Simulation summary

[r2SCAN+rVV10] C14H20N2S2 (P21/c, #14): number of electrons in occupied 3p states per S atom = 3.8, occupied S 3p band center relative to the valence band maximum = -3.67 eV
[r2SCAN+rVV10 with HSE06 band edges] Rb3Ac2BiS6 (C2/m, #12), fluorine-on-sulfur substitution, on the 8j site with fractional coordinates 0.23, 0.34, 0.71: luminescence band width at room temperature for capture of a hole by the defect with charge 0 = 0.58 eV
[r2SCAN+rVV10] Sr5As4 (Cmce, #64), (001) surface plane: surface ionisation energy = 2.64 eV
[r2SCAN meta-GGA] Mg3Zn2Ga (P4/mmm, #123): imaginary part of the interband dielectric function at 3 eV = 9.8, imaginary part of the interband dielectric function at 5 eV = 1.8
[r2SCAN+SOC] CaYCuSe2S (Cmcm, #63): Seebeck coefficient S of the undoped material at 600 K = -342 μV/K, Seebeck coefficient S of the undoped material at 900 K = -280 μV/K
[HSE06 hybrid DFT] HfS3 (Cmcm, #63), (130) surface plane, S-terminated, with S (out of HfS), Hf (out of HfS), S and S beneath, from the bulk band edges: surface ionisation energy = 6.17 eV
[r2SCAN+rVV10] La4N2TeSe2 (C2/m, #12): VB1–VB2 splitting = 0.11 eV
[r2SCAN+U] KFe2(PO4)2 (P21/c, #14): V/N = 12.6 A^3/atom
[r2SCAN meta-GGA] La2MgGe (P4/mmm, #123): enthalpy of formation = -0.51 eV atom⁻¹
[r2SCAN meta-GGA] wurtzite-stannite Cu2CdSiS4: centroid of the Cu-projected phonon DOS = 114 cm^-1, centroid of the Cd-projected phonon DOS = 96 cm^-1, centroid of the Si-projected phonon DOS = 381 cm^-1, centroid of the S-projected phonon DOS = 277 cm^-1
[r2SCAN+SOC] Fr2KMn2F7 (I4/mmm): MCA constant = 0.034 MJ/m³, magnetic anisotropy ΔE = 0.023 meV per magnetic atom
[r2SCAN+rVV10] NiAl(110) on GeO2(110) (rutile structure): interlayer distance at the interface = 1.39 Å
[DFT (PBEsol)] Cd4MgHgSe4Te2 (Pmm2, #25), P = 3 GPa: calculated band gap Eg = 0.39 eV
[r2SCAN+U] Sr3Fe2O5 (Cmmm), (110) surface, ending in half a plane of Sr over O, Sr and O: half the trace of the surface stress tensor (tensile positive) = 1.1 N/m
[r2SCAN meta-GGA] CoAuTe4 (P2/m, #10): average Co spin magnetic moment within the atomic sphere = 0.17 μ_B
[HSE06 hybrid DFT] Co2Pt2Ni3 (C2/m, #12) (remark: doubtful: the run may have ended in a false, metastable or unconverged electronic or spin state): total magnetic moment per atom = 0.99 μB/atom
[OFR2] Sr4Mg2In6Al7Cd (Amm2, #38), pair arrangement: intermediate: D(E) averaged from about 0.4 eV below to about 0.4 eV above EF = 0.274 states/eV per atom
[r2SCAN meta-GGA] BiMg2IrO8 (Cmmm, #65): number of electrons in occupied 2p states per O atom = 5.0, occupied O 2p band centre relative to EF = -2.87 eV
[r2SCAN+SOC] cubic antiperovskite Ca3GeO (Pm-3m, #221): bandgap (r2SCAN, SOC included) = 0.18 eV; vs lab value: Ca3GeO (Imma): band gap 0.8 eV (powder, diffuse reflectance)
[r2SCAN+rVV10] trigonal Cs3Sb2Cl9 (P-3m1, #164): rms vibrational amplitude of cesium in the c direction at 298 K = 0.195 Å, root-mean-square displacement of cesium perpendicular to the c axis at 298 K = 0.190 Å, rms vibrational amplitude of antimony in the c direction at 298 K = 0.127 Å, root-mean-square displacement of antimony perpendicular to the c axis at 298 K = 0.140 Å, rms vibrational amplitude of chlorine in the c direction at 298 K = 0.198 Å, root-mean-square displacement of chlorine perpendicular to the c axis at 298 K = 0.197 Å
[r2SCAN+rVV10] BiB2Se6 (P-1, #2): mass per unit volume = 5.53 g/cc, energy relative to competing phases = 141 meV per atom, cohesive energy Ec = 3.58 eV atom⁻¹
[r2SCAN meta-GGA] Ba2RhNbO6 (Fm-3m): shortest Nb–O bond length = 1.99 Å, shortest Rh–O bond length = 2.06 Å, shortest Ba–O bond length = 2.86 Å
[r2SCAN meta-GGA] Y2ScH3I6 (Cm, #8): calculated band gap Eg = 2.73 eV
[PET-OMat-S (machine-learned potential)] Co2TaAl (P4/mmm, #123) (remark: without LO-TO splitting): highest phonon wavenumber at q = 0 (without LO–TO splitting) = 336 cm^-1